formula  symmetry  system  functional  remark  result  measured
half-Heusler BiMgLi  -  -  r²SCAN  -  theoretical band-gap energy 1.1 eV  band gap 0.4 eV (antifluorite type)
MgGeN2  P3m1  +0.8% biaxial strain in the (0001) plane  GGA-PBEsol  -  strain energy 1.400 meV per atom; avg. in-plane stress (+ = tension) 2.444 GPa  -
tetragonal ordered CdS0.5Se0.5  P-4m2, no. 115  [001] axis strained uniaxially by +1%  HSE06@PBE  -  theoretical band-gap energy 1.6 eV  -
rhombohedral ordered Ge0.75Si0.25S2  R-3m, no. 166  -  PET-OMAD-S (machine-learned potential)  -  C44 39.63 GPa; Hill-averaged Poisson ratio 0.213; vL (polycrystal) 5.585 km s⁻¹; vt (polycrystal) 3.374 km s⁻¹; Debye characteristic temperature from elastic data 421.4 K  -
tetragonal TlF  P4/nmm, no. 129  -  vdW-DF-cx  -  mean atomic volume 21 Å³ per atom  volume 21.91 Å³/atom (diffraction)
rhombohedral AlInSe3  R3c, no. 161  -  GGA-PBEsol  -  theoretical direct band gap 0.363 eV  -
tetragonal Al2CuRu  P4/mmm, no. 123  -  GGA-PBE  -  heat of formation -0.5 eV atom⁻¹  -
trigonal TaLaTeO6  P321, no. 150  -  r²SCAN  -  mass density 7.06 g/cm3; crystal binding energy relative to isolated atoms 6.09 eV atom⁻¹  -
trigonal BAl2PAs2  P3m1, no. 156  -  GGA-PBEsol  doubtful  average high-frequency dielectric constant 10.66; direction-averaged lattice contribution to the thermal conductivity at 300 K 36.47 W m-1 K-1; basal-plane (⊥ c) lattice thermal conductivity at T = 300 K 41.14 W m-1 K-1; κph ∥ c at 300 K 27.12 W m-1 K-1; mean κ_lat of the monoisotopic crystal at T = 300 K 36.70 W m-1 K-1; n_avg (long-wavelength limit, mean over directions) 3.266  -
rhombohedral ZnCaC2O6  R-3, no. 148  -  GGA-PBEsol  -  mean atomic volume 11 Å³ per atom  -
cubic Ti3TaC4  Pm-3m, no. 221  -  GGA-PBEsol  -  K0 289 GPa  -
cubic Mo2WNb  Fm-3m, no. 225  -  GGA-PBEsol  -  N(E) within ~0.2 eV of EF 0.489 states/eV per atom; mean carrier speed at the Fermi energy 6.954 10⁵ m/s; VRH shear modulus G 120.3 GPa; E_Hill 313.9 GPa; C11 480.4 GPa; C12 161.5 GPa  -
tetragonal ordered Cs0.5Li0.5Br  P4/nmm, no. 129  -  r²SCAN  -  theoretical band-gap energy 5.0 eV  -
monoclinic FeLiO2  C2/c, no. 15  -  r2SCAN+U  -  net magnetic moment μ 0.0 Bohr magnetons per atom  -
Ru2PtNi  P-6m2  -  WC  doubtful: the average over energy may be far from the value at the Fermi level itself, and can even change the other way  N(E) within ~0.2 eV of EF 1.236 states/eV per atom  -
orthorhombic PtRe  Pmma, no. 51  -  GGA-PBE  -  heat of formation 0.0 eV atom⁻¹  -
shandite-type Sn2Ni3S2  R-3m, no. 166  -  GGA-PBE  -  mean atomic volume 17 Å³ per atom  volume 16.25 Å³/atom (diffraction)
IrAsSe  P213  -  HSE  -  theoretical direct band gap 2.568 eV  -
trigonal GaYN2  P3m1, no. 156  -  GGA-PBEsol  doubtful  hole eff. mass (directional harmonic avg.) 1.618 mₑ  -
monoclinic RuCoS4  P2_1/c, no. 14  -  r²SCAN  -  heat of formation -0.6 eV atom⁻¹  -
U2O2S  P-3m1  -  r²SCAN  -  net magnetic moment μ 0.0 Bohr magnetons per atom  -
orthorhombic AgF2  -  sheet, 1-layer  PBE+D3(BJ)  -  cleavage energy Ecl 0.6 J m⁻²  -
NaCl-type LaS  -  -  WC  -  mean atomic volume 25 Å³ per atom  volume 25.08 Å³/atom (diffraction)
tetragonal MnNa2P  P4/nmm, no. 129  -  r²SCAN  -  mass density 2.32 g/cm3; formation energy ΔEcp relative to the most competing phases 24 meV per atom; crystal binding energy relative to isolated atoms 2.70 eV atom⁻¹; density of states at the Fermi level 0.19 per eV per atom  -